First-principles data

| Compound | Symmetry | Case | experiment | Method | Result |
|---|---|---|---|---|---|
| Cu2OsHf3 | P-3m1 | - | - | r2SCAN, with independent particles | film k at 365 nm 2.11; film refractive index at 365 nm 2.61 |
| Ti | Fm-3m | - | Ti (hcp alpha phase, P63/mmc): bulk modulus = 114 GPa (compression experiment); Ti (hcp, P63/mmc): Young's modulus = 110 GPa, Poisson's ratio = 0.33; Ti (phase not stated): shear modulus = 44 GPa (298 K, from measured Young's modulus and Poisson's ratio, impulse excitation); Ti (α, hexagonal, P63/mmc): density = 4.505 g/cm³ (293 K) | DFT-r2SCAN | modulus of rigidity 34.4 GPa; Young's modulus E 89.9 GPa; Poisson coefficient 0.31; calculated density 4.55 g/cc; bulk modulus (K) 77.9 GPa; elastic anisotropy index Aᵁ 4.4 |
| C6H4BrAsO2 | P1 | 2 GPa | - | HSE06+BSE | lowest direct exciton binding energy 1.205 eV; lowest optically allowed excitonic transition energy 2.476 eV |
| SnGa8In3 | P3m1 | - | - | DFT-r2SCAN | unscreened Drude plasma energy 8.40 eV; minimum unscreened plasma energy over polarizations 7.77 eV; energy of the lowest-lying plasmon 12.70 eV; localised surface plasmon Q factor (−ε1/ε2) for 633 nm light 3.2; αs (opaque sample) 8 %; visible light transmission (VLT) through a 10 nm film 10 % |